DFT results

[r2SCAN meta-GGA] Ag5Cu3 (space group P4/mmm), Pb substituting for Ag (site 2 of 3), 1 in 20: unit-cell edge length a = 2.904 angstrom, cell length c = 14.62 angstrom, average distance from the impurity site to the 13 nearest atoms = 2.938 angstrom, change in cell volume per atom = 1.997 %
[rVV10] Ni₃V₂O₈ (space group #64): unit-cell edge length a = 5.946 angstrom, lattice constant b = 11.505 angstrom, cell length c = 8.273 angstrom; vs expt.: a = 5.906, b = 11.38, c = 8.24 Å (diffraction, on the paper's own axes)
[r2SCAN meta-GGA] Ti₄InC₂P (space group #187): unit-cell edge length a = 3.159 angstrom, cell length c = 12.81 angstrom, density ρ = 5.420 g/cc, average distance from each atom to its closest neighbor = 2.296 angstrom
[r2SCAN meta-GGA] Mo₂IrO₆ (space group #164), pressurized to 2.5 GPa (remark: not the ground state): unit-cell edge length a = 3.506 angstrom, cell length c = 8.331 angstrom, density ρ = 8.992 g/cc, average distance from each atom to its closest neighbor = 2.094 angstrom, minimum first-shell coordination distance d_min of Mo = 2.108 angstrom, largest Mo–ligand distance in the first coordination shell = 2.142 angstrom
[r2SCAN meta-GGA] SrCuP (space group #187): unit-cell edge length a = 4.075 angstrom, cell length c = 4.337 angstrom, density ρ = 4.848 g/cc, average distance from each atom to its closest neighbor = 2.635 angstrom
[r2SCAN+rVV10] CaZn₂ (space group #74): unit-cell edge length a = 4.518 angstrom, lattice constant b = 7.293 angstrom, cell length c = 7.390 angstrom; vs expt.: a = 4.591, b = 7.337, c = 7.667 Å (on the paper's own axes)
[r2SCAN meta-GGA] Sc₃InN₄ (space group #12): unit-cell edge length a = 10.62 angstrom, lattice constant b = 3.218 angstrom, cell length c = 5.557 angstrom, density ρ = 5.427 g/cc, average distance from each atom to its closest neighbor = 2.234 angstrom, lattice parameter β (conventional cell) = 99.77 deg
[r2SCAN meta-GGA] PbO₂ (space group #62), Y dopant on a Pb site, 1 out of 8: unit-cell edge length a = 8.034 angstrom, lattice constant b = 3.559 angstrom, cell length c = 5.644 angstrom, average distance from the impurity site to the 7 nearest atoms = 2.311 angstrom, change in cell volume per atom = 0.894 %